{"compound": "La2AuO4", "space_group": "Cmce", "method": "DFT (r2SCAN)", "remark": "metallic, and in good metals electrons carry most of the heat", "ratio of bulk to shear moduli (K/G)": 4.52, "longitudinal speed of sound [km/s]": 4.43, "transverse acoustic velocity [km/s]": 1.83, "mean sound velocity vm [km/s]": 2.07, "Debye temperature θD [K]": 246, "amorphous limit of the lattice thermal conductivity [W/(m·K)]": 0.72}
{"compound": "CaYZn10", "space_group": "#47", "method": "DFT (r2SCAN)", "real part of the dielectric function at 633 nm": 0.70, "imaginary part of the dielectric constant at a wavelength of 633 nm": 25}
{"compound": "Cd2O7Zn5", "space_group": "#160", "method": "DFT (r2SCAN)", "remark": "without LO-TO splitting", "highest optical phonon frequency at Γ [1/cm]": 590}
{"compound": "AsAuTe4", "space_group": "#12", "system": "uniaxial strain ε = +0.75% along [100]", "method": "DFT-PBEsol", "remark": "without LO-TO splitting", "highest optical phonon frequency at Γ [1/cm]": 157}
{"compound": "MgO6Ta2", "space_group": "#150", "system": "temperature: 600 K", "method": "DFT (r2SCAN)", "lattice contribution to the thermal conductivity along a within one grain of size 100 nm [W/(m·K)]": 2.5, "lattice thermal conductivity along the b axis within a single 100 nm grain [W/(m·K)]": 2.5, "intragranular κ_lat along the c axis (grain size 100 nm) [W/(m·K)]": 3.5}
{"compound": "Fe2TaTi", "space_group": "#123", "method": "DFT (r2SCAN)", "local magnetic moment on Ti [μ_B]": -0.68, "local magnetic moment on Ta [μ_B]": -0.39, "local magnetic moment on Fe [μ_B]": 1.44}
{"compound": "MgAlON", "space_group": "Pca21", "method": "DFT (r2SCAN)", "remark": "signs depend on the cell's orientation", "second-order NLO tensor element d33 [pm/V]": 2.94, "second-order NLO tensor element d32 [pm/V]": -0.53, "second-order NLO tensor element d31 [pm/V]": -0.28}
{"compound": "AgK3", "space_group": "#225", "method": "DFT (r2SCAN)", "interband ε2 at 0.5 eV": 21, "interband ε2 at 0.75 eV": 29, "interband ε2 at 1 eV": 32, "interband ε2 at 1.25 eV": 16, "interband ε2 at 1.5 eV": 6.8, "interband ε2 at 2 eV": 1.6}
{"compound": "Cu4SnTi", "space_group": "#216", "method": "DFT (r2SCAN)", "interband ε2 at 0.5 eV": 65, "interband ε2 at 0.75 eV": 34, "interband ε2 at 1 eV": 20, "interband ε2 at 1.25 eV": 26, "interband ε2 at 1.5 eV": 76, "interband ε2 at 2 eV": 29}
{"compound": "double perovskite Ba2O6SbY", "system": "missing Y atom", "method": "hybrid DFT (HSE06)", "triple donor level (2+/3+) below Ec [eV]": 5.06, "transition level (0/2+) below Ec [eV]": 4.58}
{"compound": "InPd2Ti", "space_group": "#123", "method": "DFT (r2SCAN)", "interband ε2 at 3 eV": 12, "interband ε2 at 5 eV": 12}
{"compound": "AlCuS2", "space_group": "#115", "method": "PBEsol+D3", "cell volume per atom [Å³ per atom]": 17.8, "measured": "AlCuS2 (I-42d): volume = 18.38 Å³/atom (diffraction)"}
{"compound": "Mo14NbTa", "space_group": "#65", "method": "DFT (r2SCAN)", "EFG Vzz (Ta) [×10²¹ V/m²]": -2.62, "asymmetry parameter η of the Ta EFG tensor": 0.10, "absolute value of the nuclear quadrupole coupling constant of tantalum [MHz]": 200, "highest NQR transition frequency for Ta [MHz]": 42.9, "EFG Vzz (Nb) [×10²¹ V/m²]": -1.24, "asymmetry parameter η of the Nb EFG tensor": 0.12}
{"compound": "monoclinic NdPO4 (001) on cubic YNiBi (110)", "method": "r2SCAN+rVV10 with HSE06 band edges", "remark": "4f levels left out", "VBM of NdPO4 relative to YNiBi [eV]": -5.17, "CBM of NdPO4 relative to YNiBi [eV]": 2.12}
{"compound": "InNSc2Y", "space_group": "#123", "system": "ε = +1.5% along [110], all other strain components zero", "method": "PET-OMAD-S (machine-learned potential)", "remark": "without LO-TO splitting", "highest optical phonon frequency at Γ [1/cm]": 475}
{"compound": "AgInMg2Te4", "space_group": "#121", "system": "Sn atom occupying an In lattice site", "method": "r2SCAN+rVV10 with HSE06 band edges", "zero-phonon line for hole capture in charge state 0 [eV]": 1.20, "Franck-Condon shift dFC for capture of a hole by a center of charge 0 [eV]": 0.26, "average phonon energy for hole capture in charge state 0 [meV]": 19, "lower bound on the electron–phonon coupling strength (Huang–Rhys S) for hole capture at defect charge 0": 13.3, "classical barrier for nonradiative hole capture in charge state 0 [eV]": 0.87, "PL band maximum ħω_max for radiative capture of a VBM hole in charge state 0 [eV]": 0.94}
{"compound": "C2N4Ti5V", "space_group": "#8", "system": "Hf atom occupying a Ti lattice site (site 4 of 5), site fraction 1/15", "method": "DFT (LDA)", "electronic density of states near the Fermi level (within about 0.4 eV) [states/eV per atom]": 0.381}
{"compound": "Cl8CuMn2Tl3", "space_group": "#164", "method": "r2SCAN+U+rVV10", "n-type DOS effective mass [m_e]": 3.2, "effective density of states for electrons at room temperature [per cm³]": 1.4e+20, "energy difference from the first conduction band to the next with the same spin [eV]": 0.03, "hole effective mass mh* [m_e]": 8.0, "hole DOS effective mass [m_e]": 8.7, "NV (300 K) [per cm³]": 6.4e+20}
{"compound": "Cl6PdZn2", "space_group": "#15", "method": "r2SCAN+rVV10", "number of electrons in occupied 3d states per Zn atom": 10, "mean energy of the filled zinc 3d states measured from the valence band edge [eV]": -5.78, "number of electrons in occupied 4d states per Pd atom": 8.8, "mean energy of the filled palladium 4d states measured from the valence band edge [eV]": -1.45, "number of electrons in occupied 3p states per Cl atom": 5.5, "mean energy of the filled chlorine 3p states measured from the valence band edge [eV]": -2.55}
{"compound": "F-43m GaSb(110) on P63/mmc BN(0001)", "method": "r2SCAN+rVV10", "work of interfacial separation [J/m^2]": 0.219, "shortest interatomic distance across the interface [angstrom]": 3.59, "interfacial dipole [eV]": 0.206}
{"compound": "hematite (Fe2O3)", "method": "r2SCAN+U+rVV10", "bulk elastic modulus [GPa]": 220, "measured": "bulk modulus = 207 GPa (hematite)"}
{"compound": "Ba3Sc2S6", "space_group": "I4/mmm", "method": "r2SCAN+rVV10", "Sc–S nearest-neighbor distance [angstrom]": 2.38, "Ba–S nearest-neighbor distance [angstrom]": 3.11}
{"compound": "SrSiN2", "space_group": "P21/c", "method": "r2SCAN+rVV10", "bulk elastic modulus [GPa]": 114}
{"compound": "Ba2CeP4Pa", "space_group": "#10", "method": "r2SCAN+rVV10", "Pa–P nearest-neighbor distance [angstrom]": 2.77, "Ce–P nearest-neighbor distance [angstrom]": 2.93, "Ba–P nearest-neighbor distance [angstrom]": 3.20}